DFT results

Task: estimate the r²SCAN result for rhombohedral Sc4RuZnGa2 (space group R-3m).
Answer: modulus of rigidity 50.0 GPa, Young's modulus E 129 GPa, Poisson's ratio ν 0.29, density 5.64 g/cc, incompressibility K 101 GPa and universal elastic anisotropy index 1.3

Q: What does r²SCAN give for tetragonal Sc5Al2Bi (space group I4/mcm)?
A: The modulus of rigidity is 44.3 GPa, the Young's modulus E is 109 GPa, the Poisson's ratio ν is 0.24, the density is 4.52 g/cc, the incompressibility K is 68.9 GPa and the universal elastic anisotropy index is 1.2.

Task: estimate the r²SCAN result for cubic RhPt3 (space group Pm-3m).
Answer: modulus of rigidity 84.5 GPa, Young's modulus E 227 GPa, Poisson's ratio ν 0.34, density 19.1 g/cc, incompressibility K 238 GPa and universal elastic anisotropy index 0.43
When RhPt3 (alloy, Fm-3m) is measured, the Young's modulus is 201.3 GPa (compiled from Darling).

Q: What does r²SCAN give for tetragonal Sr2PdPt3Ge4 (space group P-4m2)?
A: The modulus of rigidity is 34.1 GPa, the Young's modulus E is 92.7 GPa, the Poisson's ratio ν is 0.36, the density is 9.77 g/cc, the incompressibility K is 108 GPa and the universal elastic anisotropy index is 0.95.

Q: What does r²SCAN give for orthorhombic SrIrO3 (space group Cmcm)?
A: The modulus of rigidity is 84.1 GPa, the Young's modulus E is 217 GPa, the Poisson's ratio ν is 0.29, the density is 8.86 g/cc, the incompressibility K is 169 GPa and the universal elastic anisotropy index is 0.60.
Experiment gives SrIrO3 (Pnma) a bulk modulus of 187.1 GPa.

Q: What does r²SCAN give for orthorhombic CrRh5Ga4 (space group Pmmm)?
A: The modulus of rigidity is 81.6 GPa, the Young's modulus E is 216 GPa, the Poisson's ratio ν is 0.32, the density is 10.3 g/cc, the incompressibility K is 202 GPa and the universal elastic anisotropy index is 0.32.

Task: estimate the r²SCAN result for orthorhombic ZrFe2CP (space group Cmcm).
Answer: modulus of rigidity 88.1 GPa, Young's modulus E 225 GPa, Poisson's ratio ν 0.28, density 6.74 g/cc, incompressibility K 165 GPa and universal elastic anisotropy index 0.52

Task: estimate the r²SCAN result for Pd9Au2Hg2InSb2 (space group Cmmm).
Answer: modulus of rigidity 30 GPa and Young's modulus E 84 GPa

Q: What does r²SCAN give for monoclinic MnPd8Al2 (space group C2/m)?
A: The modulus of rigidity is 48.5 GPa, the Young's modulus E is 133 GPa, the Poisson's ratio ν is 0.37, the density is 9.88 g/cc, the incompressibility K is 165 GPa and the universal elastic anisotropy index is 1.7.

Task: estimate the r²SCAN result for rhombohedral LaPdAl4Ge2 (space group R-3m).
Answer: modulus of rigidity 50.9 GPa, Young's modulus E 128 GPa, Poisson's ratio ν 0.26, density 5.06 g/cc, incompressibility K 88.3 GPa and universal elastic anisotropy index 0.37

Q: What does r²SCAN give for tetragonal RhSnIrO6 (space group P4_2nm)?
A: The modulus of rigidity is 101 GPa, the Young's modulus E is 266 GPa, the Poisson's ratio ν is 0.32, the density is 8.47 g/cc, the incompressibility K is 239 GPa and the universal elastic anisotropy index is 2.4.

Task: estimate the r2SCAN+rVV10 result for tetragonal Cu15Mg8Ge8TaTe32 (space group I-4).
Answer: modulus of rigidity 19 GPa and Young's modulus E 50 GPa

Q: What does r2SCAN+rVV10 give for trigonal MnTi2S6 (space group P-3m1)?
A: The modulus of rigidity is 29 GPa and the Young's modulus E is 71 GPa.

Q: What does r²SCAN give for γ-CuBr (space group F-43m)?
A: The modulus of rigidity is 11.6 GPa, the Young's modulus E is 32.3 GPa, the Poisson's ratio ν is 0.39, the density is 5.27 g/cc, the incompressibility K is 49.6 GPa and the universal elastic anisotropy index is 1.4.
Measurements on it find a density of 5.26 g/cm³ (γ, X-ray density) and a bulk modulus of 36.6 GPa (powder, high-pressure neutron diffraction).

Task: estimate the r²SCAN result for hexagonal ScAg2Ga (space group P6_3/mmc).
Answer: modulus of rigidity 38.5 GPa, Young's modulus E 102 GPa, Poisson's ratio ν 0.33, density 7.40 g/cc, incompressibility K 97.8 GPa and universal elastic anisotropy index 0.28

Task: estimate the r²SCAN result for rocksalt yttrium monoselenide (space group Fm-3m).
Answer: modulus of rigidity 35 GPa and Young's modulus E 93 GPa

Q: What does r²SCAN give for tetragonal Er2Ti3Si4 (space group P4_12_12)?
A: The modulus of rigidity is 87.0 GPa, the Young's modulus E is 211 GPa, the Poisson's ratio ν is 0.21, the density is 6.21 g/cc, the incompressibility K is 122 GPa and the universal elastic anisotropy index is 0.12.

Q: What does r²SCAN give for Y3Ni2B2N3 (space group I4/mmm)?
A: The modulus of rigidity is 117 GPa, the Young's modulus E is 291 GPa, the Poisson's ratio ν is 0.24, the density is 6.18 g/cc, the incompressibility K is 188 GPa and the universal elastic anisotropy index is 0.22.

Q: What does r2SCAN+rVV10 give for monoclinic SrSnS2 (space group Pm)?
A: The modulus of rigidity is 23 GPa and the Young's modulus E is 58 GPa.

Q: What does r2SCAN+rVV10 give for rhombohedral Cd2TeS (space group R3m)?
A: The modulus of rigidity is 14 GPa and the Young's modulus E is 39 GPa.

Q: What does r²SCAN give for tetragonal Ba2MoO4 (space group I4/mmm)?
A: The modulus of rigidity is 59 GPa and the Young's modulus E is 154 GPa.

Q: What does r²SCAN give for trigonal ScZrN (space group P3m1)?
A: The modulus of rigidity is 46.9 GPa, the Young's modulus E is 125 GPa, the Poisson's ratio ν is 0.33, the density is 5.12 g/cc, the incompressibility K is 122 GPa and the universal elastic anisotropy index is 8.9.

Task: estimate the r²SCAN result for cubic V6IrAs (space group Pm-3).
Answer: modulus of rigidity 109 GPa, Young's modulus E 282 GPa, Poisson's ratio ν 0.29, density 8.91 g/cc, incompressibility K 225 GPa and universal elastic anisotropy index 0.16

Q: What does r²SCAN give for tetragonal TiTa3Mo4 (space group P4/mmm)?
A: The modulus of rigidity is 53.5 GPa, the Young's modulus E is 149 GPa, the Poisson's ratio ν is 0.39, the density is 12.3 g/cc, the incompressibility K is 222 GPa and the universal elastic anisotropy index is 0.71.